Na4UOS4 (I4/m) was studied in DFT (r2SCAN), where its cell volume per atom equals 25.1 Å³ per atom.

Within PBEsol+D3, cubic perovskite cesium cadmium chloride is found to have a cell volume per atom of 27.8 Å³ per atom. In experiments on it, the volume is 28.12 Å³/atom (diffraction).

HfZr2O2 (Amm2) was studied in DFT (r2SCAN), where its cell volume per atom equals 15.0 Å³ per atom.

LuBi2O4Cl (P4/mmm) was studied in DFT (LDA), where its cell volume per atom equals 15.4 Å³ per atom. In the lab, it shows a volume of 16.18 Å³/atom (diffraction).

ordered BiSb3Se2.5S0.5Te3 (Pm) was studied in MACE-MPA-0+D3(BJ) (machine-learned potential), where its cell volume per atom equals 29.2 Å³ per atom.

Within MACE-MPA-0 (machine-learned potential), HfWO5 (Pmm2) (under biaxial strain of -1% in the (001) plane) is found to have a cell volume per atom of 14.5 Å³ per atom.

Within DFT (r2SCAN), lead tetrafluoride (I4/mmm) is found to have a cell volume per atom of 14.7 Å³ per atom. Experimentally, it has a volume of 14.48 Å³/atom (diffraction).

Dy2WOsB4 (Pmn21) was studied in DFT-PBE, where its cell volume per atom equals 12.8 Å³ per atom.

Within r2SCAN+rVV10, Rb2Au3TlSb2 (R-3m) is found to have a cell volume per atom of 30.6 Å³ per atom.

Within DFT (r2SCAN), Sr2ScVO6 (Fm-3m) is found to have a cell volume per atom of 12.2 Å³ per atom.

Within optB86b-vdW, 4Hc-tantalum diselenide (P63mc) is found to have a cell volume per atom of 21.9 Å³ per atom. As measured, it has a volume of 21.75 Å³/atom (diffraction).

TaWTiRu (F-43m) was studied in DFT-PBEsol, where its cell volume per atom equals 15.3 Å³ per atom.

Within DFT (r2SCAN), YbGaSn (P63/mmc) is found to have a cell volume per atom of 24.5 Å³ per atom.

ordered W0.5Mo0.5SeS (P-6m2) was studied in r2SCAN+D4, where its cell volume per atom equals 19.4 Å³ per atom.

TmPd4In3 (P4/mmm) was studied in DFT-PBE, where its cell volume per atom equals 18.6 Å³ per atom.

Within hybrid DFT (HSE06), double perovskite Ba2LuBiO6 is found to have a cell volume per atom of 15.4 Å³ per atom.

Within hybrid DFT (HSE06), potassium alanate (C2/c) is found to have a cell volume per atom of 15.2 Å³ per atom. In experiments on KAlH4 (I41/a), the volume is 15.62 Å³/atom (diffraction).

Within CHGNet 0.3.0 (machine-learned potential), 2H-CuAlO2 (P63/mmc) (+1% biaxial strain in the (0001) plane) is found to have a cell volume per atom of 10.4 Å³ per atom. Experiment gives unstrained CuAlO2 (P63/mmc) a volume of 9.99 Å³/atom (diffraction).

B2 MgAu (Pm-3m) (-2.4% axial strain in the [001] direction) was studied in DFT-PBEsol, where its cell volume per atom equals 17.3 Å³ per atom. Measurements on unstrained MgAu (Pm-3m) find a volume of 17.31 Å³/atom (diffraction).

Within hybrid DFT (HSE06), Lu3GaO6 (Cmc21) is found to have a cell volume per atom of 12.6 Å³ per atom.

Within DFT-PBEsol, Hf3VN4 (Pm-3m) (remark: not the ground state) is found to have a cell volume per atom of 10.9 Å³ per atom.

ordered Mg0.5Zn0.5O (I-42d) was studied in SevenNet-0 (machine-learned potential), where its cell volume per atom equals 12.4 Å³ per atom.

Within DFT-PBEsol, LaIn3 (Pm-3m) is found to have a cell volume per atom of 26.0 Å³ per atom.

AcPtH2 (P-6m2) was studied in DFT (r2SCAN), where its cell volume per atom equals 16.5 Å³ per atom.